First-principles data

crystal & space group & case & method & remark & result & lab value \\
\hline
zinc-blende SiGe & F-43m & Ge vacancy, an ordered alloy & HSE06 & v_Ge(-2) can rearrange into a lower defect & net spin moment (charge -2) 2 μB & - \\
LaCo2Al10 & Cmcm & - & r²SCAN & metallic, and in good metals electrons carry most of the heat & bulk over shear modulus 1.46; longitudinal sound speed 7.06 km/s; transverse sound speed 4.23 km/s; mean sound speed 4.68 km/s; Debye temperature 556 K; minimum lattice thermal conductivity 1.4 W/(m K) & - \\
MgNi2Sn & Fm-3m & - & r²SCAN & - & absorption of a small sphere in water (400 to 700 nm) 18 μm²/μm³; absorption of a small sphere in water (700 to 1350 nm) 11 μm²/μm³ & - \\
Cu on amorphous HfO2 & - & - & r2SCAN with HSE06 band edges & a learned potential made the glass; doubtful & hole barrier 3.82 eV & - \\
CoPtAl5 & Cm, no. 8 & in the unit cell of CoNiAl5 & LDA & - & density of states within about 0.2 eV of the Fermi level 0.383 states/eV per atom & - \\
SrMgPdCu & R3m, no. 160 & - & r²SCAN & - & plasma frequency 5.08 eV; rms Fermi velocity 7.71 ×10⁵ m/s; resistivity times mean free path 15.5 ×10⁻¹⁶ Ω m²; lowest plasma frequency 3.83 eV; highest plasma frequency 5.60 eV; resistivity times mean free path along best axis 13.6 ×10⁻¹⁶ Ω m² & - \\
Sc11Ru4 & Fm-3m, no. 225 & - & r²SCAN & - & mean Bader charge (Sc) 1.27 e; mean Bader charge (Ru) -3.50 e & - \\
MoPt2Se5Te & Cm, no. 8 & - & optPBE-vdW & doubtful: the gap is so narrow that the bands may be crossed or inverted & computed smallest direct gap 0.147 eV & - \\
K7Pt4(CN)16·6H2O & P-1, no. 2 & - & r2SCAN+rVV10 & metallic, and in good metals electrons carry most of the heat & bulk over shear modulus 2.38; longitudinal sound speed 3.45 km/s; transverse sound speed 1.79 km/s; mean sound speed 2.00 km/s; Debye temperature 246 K; minimum lattice thermal conductivity 0.66 W/(m K) & - \\
Sr2RhGa3 & P63/mmc, no. 194 & - & r²SCAN & - & field gradient Vzz (Ga) -8.25 ×10²¹ V/m²; field gradient's asymmetry (Ga) 0.09; quadrupole coupling size (Ga) 34.1 MHz; highest NQR line (Ga) 17.1 MHz & - \\
KCrS3 & Immm, no. 71 & - & r2SCAN+rVV10 & - & mean electron effective mass 5.10 m_e & - \\
NiPdSn2S6 & Cm, no. 8 & in the unit cell of PdPtSn2S6 & rev-vdW-DF2 & - & mean electron effective mass 0.45 m_e & - \\
La4SnSb & C2/c, no. 15 & - & r²SCAN & - & field gradient Vzz (Sn) 20.4 ×10²¹ V/m²; field gradient Vzz (Sb) 8.77 ×10²¹ V/m²; quadrupole coupling size (Sb) 115 MHz; highest NQR line (Sb) 34.0 MHz & - \\
GaPSe2S2 & P1 & - & r2SCAN+rVV10 & - & electron density of states mass 0.85 m_e; effective density of conduction states at 300 K 2e+19 per cm³; distance to the next conduction band 0.81 eV; hole mass 0.84 m_e; hole density of states mass 1.0 m_e; effective density of valence states at 300 K 2.5e+19 per cm³ & - \\
SrMnF4 & Cmc21 & - & r2SCAN+U & - & quadrupole coupling size (Mn) 17.7 MHz; highest NQR line (Mn) 5.28 MHz & - \\
La3Cu3Sb4 & I-43d, no. 220 & - & r²SCAN & - & Frohlich binding (hole) 4 meV; Frohlich binding (electron) 2 meV & - \\
PbCd2ZnSe4 & Pm, no. 6 & ε_biax = +2.4% in the (001) plane & r²SCAN & - & lowest optical phonon at the zone centre (negative if imaginary) 23.24 cm⁻¹ & - \\
ε-dititanium nitride & P42/mnm, no. 136 & - & r²SCAN & - & density 4.95 g/cm³; energy above competing phases -52 meV/atom; cohesive energy 6.18 eV/atom; states at Fermi level 0.45 per eV per atom & density = 4.91 g/cm³ (X-ray density) \\
FePS & Pmn21 & - & r²SCAN & metallic, and in good metals electrons carry most of the heat & bulk over shear modulus 1.15; longitudinal sound speed 8.14 km/s; transverse sound speed 5.17 km/s; mean sound speed 5.68 km/s; Debye temperature 712 K; minimum lattice thermal conductivity 1.8 W/(m K) & - \\
Y2Se2S & C2/m, no. 12 & - & r2SCAN+rVV10 shifted to the HSE06 gap & - & refractive index at 589 nm (nearly perpendicular to the ab plane) 2.60; refractive index at 589 nm (at 8° from a) 2.65; refractive index at 589 nm (along b) 2.69 & - \\
NaPdPS4 & I4/mcm, no. 140 & - & r²SCAN & - & volume 24 Å³/atom & volume = 23.33 Å³/atom (diffraction) \\
Bi2CuScS5 & Cmc21, no. 36 & - & r²SCAN & - & electrons per atom (filled shells, Bi 6s) 1.9; band centre from the valence band top (filled shells, Bi 6s) -10.89 eV; electrons per atom (filled shells, Bi 6p) 2.2; electrons per atom (filled shells, Cu 3d) 9.7; band centre from the valence band top (filled shells, Cu 3d) -1.93 eV; electrons per atom (filled shells, Sc 3d) 1.6 & - \\
HfNi2Si2 & I4/mmm, no. 139 & +1% [110] uniaxial strain & PBEsol & - & volume 13 Å³/atom & - \\
Sc2PtGe2 & P4/mbm, no. 127 & - & r²SCAN & - & quadrupole coupling size (Ge) 47.5 MHz; highest NQR line (Ge) 7.72 MHz & - \\
BaAu & Pnma, no. 62 & - & PBEsol & - & lattice constant a 8.288 Å; lattice constant b 4.898 Å; lattice constant c 6.348 Å; density 8.615 g/cm³; mean distance to the nearest neighbour 3.195 Å & a = 8.331, b = 4.931, c = 6.393 Å (diffraction, on the paper's own axes) \\
C18H12N2O2 & P-1, no. 2 & - & r2SCAN+rVV10 & - & quadrupole coupling size (N) 2.86 MHz; highest NQR line (N) 2.51 MHz & - \\
Hf6CN5 & C2/m, no. 12 & - & PBEsol & - & lattice constant a 13.94 Å; lattice constant b 3.194 Å; lattice constant c 6.383 Å; density 13.85 g/cm³; mean distance to the nearest neighbour 2.240 Å; β of the conventional cell 103.3 ° & - \\
HfZrFeCu & F-43m, no. 216 & - & r²SCAN & - & absorption of a small sphere in water (400 to 700 nm) 16 μm²/μm³; absorption of a small sphere in water (700 to 1350 nm) 6.3 μm²/μm³ & - \\
InHfSbO6 & P-31c & at 300 K & r²SCAN & - & lattice thermal conductivity 9.5 W/(m K); isotopically pure lattice thermal conductivity 9.6 W/(m K); lattice thermal conductivity in 100 nm grains 5.3 W/(m K); lattice thermal diffusivity 3.8 mm²/s; isochoric heat capacity 2.53 MJ/(m³ K); heat capacity weighted anharmonic linewidth percent of frequency 1.2 & - \\
Ca2Al3Ge & R-3m, no. 166 & - & r²SCAN & - & elastic constant (C11) 129 GPa; elastic constant (C12) 30.4 GPa; elastic constant (C13) 35.3 GPa; elastic constant (C33) 100 GPa; elastic constant (C44) 48.0 GPa; elastic constant (C14) 0.9 GPa & - \\
Mg2CdSnSe4 & Pmm2, no. 25 & - & MACE-MPA-0 (machine-learned potential) & - & shear modulus (Hill average) 27.46 GPa; Young's modulus (Hill average) 70.68 GPa; Poisson's ratio (Hill average) 0.287; longitudinal speed of sound in a polycrystal 4.183 km/s; transverse speed of sound in a polycrystal 2.286 km/s; elastic Debye temperature 264.9 K & - \\
CaRuBi2O8 & P2/m, no. 10 & point defect V_Bi⁰, calculated in a cell of 24 atoms & PBEsol & - & mean outward shift of the defect site's first shell of neighbours 0.277 Å; largest shift of a host atom 0.712 Å & - \\